[DFT-PBE] Au2LaLi (Fm-3m, cubic): net magnetic moment μ = 0.00 Bohr magnetons per atom
[r²SCAN+D4] cadmium telluride, (110) in-plane biaxial strain of -1%: computed bandgap = 1.19 eV; vs experimental value: unstrained CdTe (zinc blende, F-43m): band gap 1.5 eV
[r²SCAN+rVV10] BeBF5 (Cc, monoclinic): volume per atom = 11.3 A^3/atom
[r²SCAN+rVV10] RbScSe2 (R-3m): mass density = 4.40 g cm⁻³, energy above the lowest-energy combination of other phases = -78 meV per atom
[r²SCAN+D4] Ga3InSe3S (P3m1, trigonal), neutral V_Ga (next to 1 Ga and 3 S), 32-atom supercell, +2% in-plane biaxial strain, (0001)-oriented in the ordered crystal's frame (remark: doubtful): net spin magnetic moment per cell = 0.222 Bohr magnetons, maximum atom-resolved spin moment = 0.018 Bohr magnetons
[DFT-PBEsol] MgZnO2 (Cm), neutral O vacancy (site 5 of 6), 24-atom cell: average outward movement of the atoms coordinating the defect site = -0.135 angstrom, maximum host-atom displacement Δr_max = 0.224 angstrom
[r²SCAN+D4] bismuth pentafluoride (C2/c, monoclinic): formation energy from the elements = -1.96 eV atom⁻¹
[DFT-r2SCAN] AuLi2PS4 (I-4, tetragonal): volume per atom = 20.1 A^3/atom
[DFT-r2SCAN] Be (Pm-3n): mass density = 1.86 g cm⁻³, energy above the lowest-energy combination of other phases = 109 meV per atom, electronic density of states at the Fermi level N(E_F) = 0.11 per eV per atom; vs experimental value: Be (hex, P63/mmc): density 1.848 g/cm³
[r²SCAN+D4] BAlN2 (R3m, rhombohedral) (remark: doubtful): harmonic average of the effective mass of holes over crystal directions = 0.692 m₀
[DFT-PBEsol] CuScOS (P4/nmm): formation energy from the elements = -1.96 eV atom⁻¹
[PET-OMat-S (machine-learned potential)] vanadium diboride (R-3m, rhombohedral): volume per atom = 8.4 A^3/atom; vs experimental value: VB2 (P6/mmm): volume 7.82 Å³/atom (diffraction)
[DFT-r2SCAN] rhombohedral Y2Fe17 (R-3m): largest atomic magnetic moment = 2.91 Bohr magnetons, J_s = 1.92 T, Fermi-level spin polarization magnitude = 47 %, energy gain of the FM state over the most stable alternative spin configuration = 151 meV per magnetic atom; vs experimental value: ordered moment 1.94 μB (for Fe, 10 K, neutron powder diffraction), saturation moment per atom 1.737 μB (10 K, neutron powder diffraction)
[DFT-r2SCAN] CuNa2P (Cmcm, orthorhombic): mass density = 3.01 g cm⁻³, energy above the lowest-energy combination of other phases = -37 meV per atom, cohesive energy = 2.83 eV atom⁻¹
[DFT-PBE] CrNa3O3N (Pmn21, orthorhombic): formation energy from the elements = -1.50 eV atom⁻¹
[r²SCAN+rVV10] ZrTe (P-6m2): mass density = 7.57 g cm⁻³, energy above the lowest-energy combination of other phases = -53 meV per atom, cohesive energy = 5.32 eV atom⁻¹, electronic density of states at the Fermi level N(E_F) = 0.12 per eV per atom
[DFT-r2SCAN] Li2CuRe3O12 (I422): formation energy from the elements = -1.77 eV atom⁻¹
[HSE06@PBE] BiSbTe3, 2D sheet, bilayer, one layer rotated by 180°, Te directly above Te: computed bandgap = 1.00 eV
[DFT-r2SCAN] double perovskite YBa2SbO6 (Fm-3m, cubic): static dielectric constant κ = 21.7; vs experimental value: static permittivity 25 (cubic)
[PBE+D3(BJ)] Re3S4Cl (P-1), sheet, 2 layers: cleaving energy = 0.40 J/m2
[DFT-PBE] molybdenum pentachloride (C2/m, monoclinic): net magnetic moment μ = 0.17 Bohr magnetons per atom
[r²SCAN+U] VHgO3 (Pnma, orthorhombic): mass density = 8.97 g cm⁻³, energy above the lowest-energy combination of other phases = 198 meV per atom
[DFT-PBEsol] HfPbBi2O6 (R-3, rhombohedral), at 3 GPa (remark: doubtful): harmonic average of the effective mass of holes over crystal directions = 1.527 m₀
[MS2] zinc-blende BeS (F-43m), -3% uniaxial strain along [111]: E_strain = 8.857 meV per atom, uniaxial stress (tension positive) = -6.608 GPa